DFT results

Compound & Space group & Case & Functional & Remark & Result & expt. \\
\hline
Sm(OH)2Cl & Pnma & temperature: 300 K & r2SCAN & - & frequency below which heat is carried in 100 nm grains (50%) 75 cm-1 & - \\
F as an interstitial at the interface of In0.5Ga0.5P on GaAs(001) & - & 1.56×10¹⁴ per cm² & HSE06 & - & segregation energy (from the interior of GaAs) -0.25 eV; segregation energy (from the interior of In0.5Ga0.5P) -0.27 eV; partition energy (inside In0.5Ga0.5P less inside GaAs) 0.02 eV & - \\
Ta2N (10-10) [P-31m]/Sr3SiO5 (110) [P4/ncc] interface & - & - & r2SCAN+rVV10 & - & shortest distance across 1.86 Å; interface dipole 4.05 eV & - \\
Y3Pt & Pnma & - & PBEsol & - & shear modulus 20 GPa; Young's modulus 53 GPa & - \\
4H-SiC & P6_3mc & Ag substituting for Si (site 1 of 2), 1-in-16 replacement & PBEsol & doubtful & calculated widest gap near the Fermi level 0.767 eV & undoped SiC (4H polytype, P63mc): band gap = 3.26 eV \\
CaGaInS4 & P4/nbm & - & PBEsol & - & hole mass (harmonic mean over directions) 0.758 m_e; shear modulus (Hill average) 20.67 GPa; Young's modulus (Hill average) 53.02 GPa; elastic constant C11 57.88 GPa; elastic constant C12 31.13 GPa & - \\
K3PaU2As6 & C2/m & - & r2SCAN+rVV10 & - & mean Bader basin volume (K) 22.3 Å³; mean Bader basin volume (Pa) 22.0 Å³; mean Bader basin volume (U) 21.7 Å³; mean Bader basin volume (As) 36.6 Å³ & - \\
MgSTe (43.75% Te)/HgMgSe (31.25% Hg), strained to ZnTe (001) & - & - & HSE06 + spin-orbit coupling & - & electron barrier from the first layer into the second -1.260 eV; hole barrier from the first layer into the second 0.193 eV; calculated first layer's gap 2.927 eV; calculated second layer's gap 1.861 eV & - \\
Ca2RhAl3 & R-3m & - & r2SCAN & - & mean interband ε2 from 800 to 2500 nm 38 & - \\
Cs2CdTe2 & Ibam & - & r2SCAN+rVV10 shifted to the HSE06 gap & - & refractive index at long wavelengths 2.19; electronic permittivity 4.78; refractive index at 589 nm 2.35; birefringence at long wavelengths 0.103; birefringence at 589 nm 0.131; Abbe number 8.4 & - \\
CaAl2O4 & P2_1/m & - & r2SCAN & - & electronic permittivity by r2SCAN 3.08 & - \\
Zr7W6O30 & P3 & - & PBEsol & - & volume 13.9 Å³ per atom & - \\
La3PtGe3 & C2/m & - & r2SCAN & - & magnetisation 0.057 T; spin polarisation at Fermi level -22 % & - \\
Pd3AgAu4 & I4/mmm & - & r2SCAN & - & mean interband ε2 from 800 to 2500 nm 35 & - \\
Rb2MgPa2Te6 & C2/m & - & r2SCAN+rVV10 & - & electron density of states mass 5.5 m_e; effective density of conduction states at 300 K 3.2e+20 per cm³; distance to the next conduction band of its spin 0.02 eV; hole density of states mass 28 m_e; effective density of valence states at 300 K 3.8e+21 per cm³; distance to the next valence band of its spin 1.08 eV & - \\
Fe2O(PO4) & C2/c & - & r2SCAN+U & - & field gradient Vzz (P) 0.93 ×10²¹ V/m²; field gradient's asymmetry (P) 0.02 & - \\